r2SCAN gives Ag2Se2Sr (space group I4/mmm) an energy spacing of the two uppermost valence bands of 0.10 eV. r2SCAN predicts that Ag3AsS4 (space group Pmn21) has an elastic shear modulus of 12.1 GPa, a modulus of elasticity of 33.5 GPa, a Poisson ratio of 0.38, a ρ of 4.84 g/cc, a bulk modulus of 44.9 GPa and a universal elastic anisotropy index of 0.40. r2SCAN gives Ni6InSb (space group Pmm2) a 3d orbital population per Ni atom (occupied states) of 8.9, an EF-referenced center of mass of the occupied Ni 3d partial DOS of -1.75 eV, a 5s orbital population per In atom (occupied states) of 1.3, an EF-referenced center of mass of the occupied In 5s partial DOS of -7.01 eV, a 5p orbital population per In atom (occupied states) of 2.6 and an EF-referenced center of mass of the occupied In 5p partial DOS of -3.88 eV. r2SCAN+rVV10 predicts that tetragonal InGaSb2 (100) [zincblende (110)] with a cubic LiZn (100) overlayer (remark: this method failed a lab check: work of separation) has a work of interfacial separation of 1.17 J/m². HSE06 predicts that KVO2(SO4)·H2O (space group P212121) has a calculated Eg (direct) of 3.08 eV and a calculated E_gap with SO coupling of 3.08 eV. r2SCAN gives Sc3Bi (space group I4/mmm) a total DOS at the Fermi energy calculated with SOC of 0.56 per eV per atom. r2SCAN gives Ge2LaPd (space group Cmcm) a 4s orbital population per Ge atom (occupied states) of 1.4, an EF-referenced center of mass of the occupied Ge 4s partial DOS of -8.66 eV, a 4p orbital population per Ge atom (occupied states) of 2.7 and an EF-referenced center of mass of the occupied Ge 4p partial DOS of -2.97 eV. r2SCAN+rVV10 gives glassy Ge0.29Se0.71 (remark: a learned potential made the glass) a mean Born charge of Ge of 2.29 e and a mean Born charge of Se of -0.94 e. HSE06 predicts that KBa2TcO6 (space group P21/c) has a calculated band gap Eg of 2.58 eV. r2SCAN shifted to the HSE06 gap predicts that GdMgCuAs2 (space group P3m1) has a refractive index extrapolated to infinite wavelength of 3.56, a high-frequency dielectric constant of 12.7, a real part of the complex refractive index at 589 nm of 4.64, a Δn(λ → ∞) of 0.031, a Δn at 589 nm of 0.242 and an energy at which direct absorption first reaches 1 per micrometre of 1.58 eV. r2SCAN predicts that B5C2 (space group P21/c) has an elastic shear modulus of 293 GPa and a modulus of elasticity of 643 GPa. r2SCAN+rVV10 gives C12H12CuN10O2 (space group P21/c) an energy above the convex hull of 246 meV/atom, an E_coh of 4.89 eV per atom and a ρ of 1.84 g/cc. r2SCAN gives Rh2RuTa3 (space group Imma) a ħω_p of 5.30 eV, a square root of the mean-square Fermi velocity of 4.56 ×10⁵ m/s, a resistivity–mean free path product (ρλ) of 8.90 ×10⁻¹⁶ Ω m², a smallest intraband plasma frequency of 4.53 eV, a largest principal plasma frequency of 5.65 eV and a resistivity × MFP along the best axis of 8.08 ×10⁻¹⁶ Ω m². MACE-MPA-0 (machine-learned potential) predicts that Na3TeF (space group Pm-3m) (-1.6% biaxial strain in the (001) plane) (remark: without LO-TO splitting) has a highest phonon wavenumber at q = 0 (without LO–TO splitting) of 247 1/cm. PBEsol gives molybdenum tribromide (space group Pm-3m) (remark: not the ground state; doubtful) a DOS within ~0.2 eV of EF of 1.084 states/eV per atom, a mean Fermi velocity ⟨vF⟩ of 2.622 10⁵ m/s and a maximum spin magnetic moment on a single atom of 1.964 μB. r2SCAN gives AlAsCdSe (space group Pmn21) an elastic shear modulus of 27 GPa and a modulus of elasticity of 70 GPa. r2SCAN+rVV10 with HSE06 band edges gives the orthorhombic zinc orthostannate (001) [spinel (100)]/cubic strontium sulfide (100) heterojunction a valence band step from SrS to Zn2SnO4 of -1.22 eV and a conduction band step from SrS to Zn2SnO4 of -1.82 eV. r2SCAN with HSE06 band edges predicts that a substitutional nitrogen impurity at the oxygen site in Ag6O8SeSi (space group I41/amd) (16h site at (0, 0.06, 0.82), in equilibrium with the host's decomposition products) has a defect formation energy of the -1 charge state for EF at the valence band edge of 5.26 eV. r2SCAN+rVV10 predicts that MnSnTe4Tl2 (space group I-42m) has a first moment of the normalized thallium partial phonon density of states of 37 1/cm, a first moment of the normalized manganese partial phonon density of states of 141 1/cm, a first moment of the normalized tin partial phonon density of states of 128 1/cm and a first moment of the normalized tellurium partial phonon density of states of 89 1/cm. HSE06 predicts that Mg2N2Sr (space group P-3m1) has a high-frequency dielectric constant of 5.11, an index of refraction (n) of 2.26, an optical anisotropy Δn of 0.079, an electronic zero-frequency reflectivity R(0) of 0.150 and an optical polarizability of 9.89 Å³ per formula unit. In experiments on unstrained Ag3AsO4 (P-43n), the volume is 14.31 Å³/atom (diffraction). r2SCAN predicts that Ag3AsO4 (space group P-43n) (+3% biaxial strain in the (001) plane) has a volume per atom of 14.7 Å3/atom. Measurements on Sb2SeTe2 (R-3m) find a bulk modulus of 44 GPa (powder, high-pressure X-ray diffraction). r2SCAN+rVV10 gives Sb2SeTe2 (space group R3m) a frequency-pressure slope of the highest phonon mode of 2.4 cm-1/GPa, a mode gamma of the highest-energy phonon of 0.40, a lowest Grüneisen parameter among modes from 50 cm-1 upward of 0.2 and a bulk modulus of elasticity of 31 GPa. r2SCAN gives Ba2CoO6Rh (space group I4/mmm) a mean Co spin moment together with the spin it induces in its surroundings of 5.98 μB. r2SCAN+rVV10 gives potassium (110) on top of lanthanum aluminate (11−20) an equilibrium interfacial distance d0 of 2.57 Å.